First-principles data

hexagonal La2O3 (P-3m1), F on O's site next to Si on La's site by HSE06 hybrid DFT => (2+/0) transition level above the valence band 4.55 eV, (2+/0) transition level below the conduction band 0.76 eV
triclinic ZnVP₂O₇ (P1̄, #2) by r2SCAN+U => me* at 18° from b 0.49 m_0, me* (10° from [11̄1]) 0.50 m_0, me* (10° from [101̄]) 0.66 m_0
rhombohedral K₄YNp₃S₈ (R3̄m, #166) by r2SCAN+rVV10 => effective mass of electrons in the (001) plane 0.38 m_0, effective electron mass in the c direction 0.75 m_0
monoclinic Rb₄U₅O₁₆Cl₂ (P2₁/c, #14) by r2SCAN meta-GGA => volume 19 Å^3/atom; vs lab value: volume = 18.68 Å³/atom (296 K, diffraction)
rhombohedral ordered PbZr₀.₅Ti₀.₅O₃ (R3m, #160), substitutional tungsten on the titanium site (W_{Ti}) by HSE06 hybrid DFT => zero-phonon line (ZPL) for hole capture at q = +1 2.84 eV, lattice relaxation energy for hole capture by the +1 charge state 0.94 eV, avg. phonon energy (h⁺ capture at q = +1) 83 meV, classical barrier ΔEb for non-radiative hole capture in the +1 charge state 0.96 eV, emission peak energy for radiative hole capture in charge state +1 1.90 eV, free-to-bound emission linewidth at room temperature (hole capture in charge state +1) 0.68 eV
monoclinic Fe₂Pt (C2/m, #12) by r2SCAN meta-GGA => ρλ product along the least favorable axis 12.6 ×10⁻¹⁶ Ω m², charge-current spin polarization Pj 68 %
Sr2Ir2InSi (P4mm) by r2SCAN meta-GGA => electric field gradient Vzz at In -5.89 ×10²¹ V/m², ηQ(In) 0.00, In NQCC (absolute value) 110 MHz, max. NQR freq. (In) 18.3 MHz, electric field gradient Vzz at Si 1.58 ×10²¹ V/m², ηQ(Si) 0.00
B2 YbZn (Pm-3m), Au substituting for Zn, 1 in 16 by r2SCAN+D3(BJ) (remark: doubtful) => average DOS within approximately ±0.4 eV of the Fermi level 4.227 states/eV per atom